formula & method & volume of the conventional unit cell \\
\hline
C8H6NO (P-1, Z = 2, 295 K, diffraction) & experiment & 304 Å³, or 9.50 Å³ per atom \\
Mo6PbBr14 (Pn-3, Z = 4, diffraction) & experiment & 2463 Å³, or 29.32 Å³ per atom \\
C2H3O3 (P21, Z = 4, 100 K, diffraction) & experiment & 277.2 Å³, or 8.66 Å³ per atom \\
NdPt (Cmcm, Z = 4, diffraction) & experiment & 188.1 Å³, or 23.51 Å³ per atom \\
C10H9NO3 (P-1, 46 atoms per cell, 150 K, diffraction) & experiment & 446.1 Å³, or 9.70 Å³ per atom \\
NiBr2 (C19, R-3m, hexagonal axes, 9 atoms per cell) & experiment & 221 Å³, or 24.55 Å³ per atom \\
CeCuGe (P63/mmc, 6 atoms per cell, diffraction) & experiment & 127.7 Å³, or 21.28 Å³ per atom \\
TiO2 (I41/amd, 12 atoms per cell, powder X-ray diffraction) & experiment & 136.9 Å³, or 11.41 Å³ per atom \\
GdSnPd (Pnma, 12 atoms per cell, diffraction) & experiment & 264.9 Å³, or 22.08 Å³ per atom \\
ThB6 (Pm-3m, Z = 1, diffraction) & experiment & 68.57 Å³, or 9.80 Å³ per atom \\
BaEu2ZnO5 (Pnma, 36 atoms per cell, diffraction) & experiment & 521.2 Å³, or 14.48 Å³ per atom \\
DyCl3 (Cmcm, Z = 4, diffraction) & experiment & 383.5 Å³, or 23.97 Å³ per atom \\